We ran r2SCAN+rVV10 on AgKTe (space group P4/nmm) and found that its ρ is 5.11 g/cc, its ΔE vs. competing phases is 15 meV per atom and its cohesive energy (E_coh) is 2.93 eV per atom.
We ran r2SCAN on Ni3S6V2 (space group C2/m) and found that its ρ is 4.71 g/cc, its ΔE vs. competing phases is 140 meV per atom, its cohesive energy (E_coh) is 4.42 eV per atom and its DOS at EF is 0.58 per eV per atom.
We ran r2SCAN+D3(BJ) on calcium digermanide (space group P-3m1) and found that its average volume per atom is 22.7 Å³/atom.
We ran PBEsol on CaRaSr2 (space group P4/mmm) and found that its enthalpy of formation is 0.04 eV per atom.
When TlPdF3 (space group Pm-3m) is calculated with r2SCAN linear response, Monte Carlo, the Néel point calculated by the linear-response method is 766 K.
We ran PBEsol on CaMg2As2 (space group P-3m1) (+1.5% biaxial strain in the (0001) plane) and found that its lowest optical phonon frequency at Γ (imaginary shown as negative) is 108.2 cm⁻¹, its average κL at 300 K is 5.295 W/(m·K), its κph(300 K) perpendicular to the c axis is 5.576 W/(m·K), its lattice thermal conductivity in the c direction at 300 K is 4.734 W/(m·K) and its Tr(κL)/3 at 300 K with zero isotopic mass variance is 5.357 W/(m·K).
We ran PET-OMAD-S (machine-learned potential) on ordered Ta0.75Nb0.25C (space group I4/mmm) and found that its bulk elastic modulus is 299 GPa.
When BaFe2LaO6 (space group P4/mmm) is calculated with r2SCAN+U, the ρ is 6.59 g/cc, the ΔE vs. competing phases is 4 meV per atom and the DOS at EF is 0.10 per eV per atom.
We ran r2SCAN on Na3Tl (space group I4/mmm) and found that its magnetic moment is 0.00 μB/atom.
When shandite-type Ni3Sn2S2 (space group R-3m) (at 2.5 GPa) is calculated with r2SCAN, the average volume per atom is 15.8 Å³/atom. When Ni3Sn2S2 (R-3m) at ambient pressure is measured, the volume is 16.25 Å³/atom (diffraction).
When AgAlIrTi (space group F-43m) (on the lattice of TiRuIrAl) is calculated with PBEsol, the average nearest-neighbor distance is 2.614 Å and the mean distance between the silver site and the 8 closest atoms is 2.614 Å.
When GeLiO4P (space group I-4) is calculated with PBEsol, the lowest optical phonon frequency at Γ (imaginary shown as negative) is -64.49 cm⁻¹, the mean clamped-ion dielectric constant is 3.494, the static refractive index n(0) averaged over directions is 1.869 and the birefringence (ne − no) is 0.007.
We ran PBE+D3(BJ) on a (11-20)-oriented AgAl surface (space group P-6m2) (5.9 Å film) (remark: doubtful) and found that its mean density of states in a window of roughly ±0.2 eV centred on EF is 0.314 states/eV per atom.
We ran PBE on L12 TaIr3 (space group Pm-3m) and found that its cell length a is 3.923 Å, its ρ is 20.84 g/cc, its average nearest-neighbor distance is 2.774 Å and its shortest interatomic distance is 2.774 Å. Measurements on TaIr3 (Pm-3m) find a = 3.886 Å (diffraction) and a density of 20.6 g/cm³ (approximate).
We ran r2SCAN on a (221)-oriented CsCl-type AlPd surface and found that its E_surf is 1.58 J/m^2.
When indium monobromide (space group Cmcm) is calculated with r2SCAN, the enthalpy of formation is -0.77 eV per atom. Measurements on it find a formation enthalpy of -41.9 kcal/mol (298 K).
We ran PET-OMAD-S (machine-learned potential) on epsilon-hafnium(II) hydride (space group I4/mmm) and found that its average volume per atom is 8.5 Å³/atom. In the lab, HfH2 (I4/mmm) shows a volume of 8.79 Å³/atom (diffraction).
We ran r2SCAN on Zr5AlC3H (space group P3m1) and found that its ρ is 5.80 g/cc, its ΔE vs. competing phases is 41 meV per atom, its cohesive energy (E_coh) is 6.55 eV per atom and its DOS at EF is 0.41 per eV per atom.
We ran HSEsol on Li3Se4Ta (space group I-42m) and found that its magnetic moment is 0.00 μB/atom.
When CaWO4 (space group I41/amd) is calculated with PBEsol (remark: doubtful; without LO-TO splitting), the ω_max(Γ) is 960 cm⁻¹. As measured, CaWO4 (scheelite, I41/a) has a highest zone-centre phonon of 912 cm⁻¹ (single crystal, Raman, Ag mode).
We ran PBEsol+DMFT at 600 K with a fixed double counting on CoNi3Sb4Y4 (space group P-43m) (double counting: fixed, kelvin: 600) and found that its spectral weight on magnetic ions normalised to the total at the poorer edge of the DMFT energy gap, assigned 0 if there is no gap or a broad band sets it is 0.0 %.
We ran r2SCAN+rVV10 on Br3CuIn2 (space group Cmcm) and found that its enthalpy of formation is -0.57 eV per atom.
We ran r2SCAN on NaPo6Te2 (space group R-3) and found that its flat-surface absorptance averaged over the solar spectrum is 25 %, its plasmonic quality factor −ε1/ε2 at 350 nm is 2.17, its optical reflectance for 350 nm light is 74 %, its light transmittance τv of a layer of thickness 10 nm under daylight illumination is 20 %, its ΔR between polarizations at 350 nm is 18 points and its principal plasma energy ratio ħω_p,mid/ħω_p,max is 1.
When BaLa2O4 (space group I-42d) is calculated with r2SCAN+rVV10, the ρ is 6.97 g/cc, the ΔE vs. competing phases is 93 meV per atom and the cohesive energy (E_coh) is 6.55 eV per atom.
When magnesium aluminium oxide spinel (-1% uniaxial strain along [001]) is calculated with LAK (remark: doubtful), the reciprocal of the direction-averaged inverse hole effective mass is 3.342 m0.
We ran PBEsol on LaSrTe2 (space group P4/nmm) and found that its phonon-limited electrical resistivity at 300 K in the lowest-resistivity direction is 35.65 micro-ohm cm, its ratio of the resistivity along the least conductive direction to that along the most conductive is 26.53 and its square-wire resistivity ρ (w = 8 nm, T = 300 K) is 60.5 micro-ohm cm.
We ran r2SCAN on niobium(IV) oxide (space group P6_3/mmc) (remark: the magnetic order is undecided) and found that its magnetic moment is 0.00 μB/atom.
When RbTaWN4 (space group Pc) is calculated with r2SCAN, the enthalpy of formation is -0.84 eV per atom.
We ran PBE+D3(BJ) on antifluorite sodium monoxide and found that its average volume per atom is 13.8 Å³/atom. As measured, Na2O (Fm-3m) has a volume of 14.25 Å³/atom (diffraction).
When Cd3Sb2 (space group P-1) is calculated with r2SCAN+rVV10, the magnetic moment is 0.00 μB/atom.
We ran PBE on CaIn3Pd4 (space group Im-3m) (wavelength: 633, thickness: 10) and found that its minimum principal-axis plasma energy ħω_p,min is 6.64 eV, its optical reflectance for 633 nm light is 59 %, its plasmonic quality factor −ε1/ε2 at 633 nm is 0.70, its L* value is 78, its a* (+ red, − green) is 0.00 and its CIELAB b* is 8.
When tantalum trialuminide (space group I4/mmm) (on the lattice of HfAl3) is calculated with r2SCAN (remark: doubtful), the intraband plasma energy for polarisation parallel to the c axis is 2.119 eV.